Computed values

With PET-OMAD-S (machine-learned potential), we obtain for tetragonal AlIn2Sb2As (I-4m2, No. 119) a lowest zone-center optical phonon frequency (negative if imaginary) of 49.01 cm^-1, an average linear thermal expansion coefficient at 300 K of 6.779 ppm/°C, a Grüneisen constant γ at 300 K of 0.770, a constant-pressure heat capacity (Cp) at 300 K of 142.32 J/(mol K) and an entropy (298.15 K) of 233.46 J/(mol K).
Experimentally, BaSnO3 (Pm-3m) at ambient pressure has a linear thermal expansion coefficient of 9.3 10⁻⁶/K (polycrystal, 95% dense, 300 to 1773 K). Calculations on perovskite barium metastannate (BaSnO3) (at 10 GPa) with DFT-PBE yield a lowest zone-center optical phonon frequency (negative if imaginary) of 136.6 cm^-1, an average linear thermal expansion coefficient at 300 K of 6.954 ppm/°C, a Grüneisen constant γ at 300 K of 1.558, a constant-pressure heat capacity (Cp) at 300 K of 103.45 J/(mol K) and an entropy (298.15 K) of 121.95 J/(mol K).